Calculated properties

NiF3 (R-3), temperature: 800
functional: PET-OMat
mean α_L (300–800 K) from uMLIP molecular dynamics: 32.7 ppm/K
max-to-min spread Δα of the unit-cell axial expansivities between 300 and 800 K in MD simulations using a universal potential: 6.7 ppm/K

antifluorite potassium telluride, +2% uniaxial deformation along [001]
functional: r2SCAN
strain energy per atom: 1.022 meV/atom
longitudinal stress in uniaxial tension (+) or compression (−): 0.379 GPa

LaRu2Si2 (I4/mmm, No. 139), with the lattice vectors of LaNi2Si2
functional: r2SCAN
average DOS within approximately ±0.2 eV of the Fermi level: 0.398 states/eV per atom
direction-averaged Drude plasma frequency: 4.715 eV
free-carrier plasma energy in the ab plane: 3.769 eV
c-axis Drude plasma frequency: 6.186 eV
orientationally averaged ρλ figure of merit: 14.39 10⁻¹⁶ Ω m²
basal-plane ρλ: 21.86 10⁻¹⁶ Ω m²

CaCd2Sb2 (P-3m1, No. 164)
functional: PBE
average volume per atom: 29.3 A^3/atom
measured: volume = 28.44 Å³/atom (diffraction)